- CuI, doped with 10^15 cm⁻³ Li, grown at 200 °C with anion share 1: VASP (PBEsol with hybrid band edges) log₁₀ of the free-hole density nh in cm⁻³ 19.03, acceptor ionization energy 0.150 eV, base-10 logarithm of the compensating charge per cubic centimeter 16.09, log10 of the solubility limit in cm⁻³ 21.17, chemical-potential supersaturation -0.579 eV
- dilithium telluride (Li₂Te) (space group No. 62): r2SCAN TD-DFT reflectivity R at λ = 58.4 nm 1.6 %, TD-DFT reflectivity R at λ = 30.4 nm 0.00 %, TDDFT absorption depth at 58.4 nm 71.5 nm, TDDFT absorption depth at 30.4 nm 230.6 nm, attenuation length at λ = 30.4 nm normalized to its value at λ = 58.4 nm 3.2
- Mg₂GaTaO₆ (space group No. 146): HSE06 theoretical minimum direct band gap 5.97 eV, density 6.32 g/cm³, decomposition energy (negative if stable) 43 meV atom⁻¹
- NaCl-type silver monochloride, at 6 GPa: GFN1-xTB (tight binding) theoretical E_gap 1.79 eV; vs observed: AgCl (Fm-3m) at ambient pressure: band gap = 3.25 eV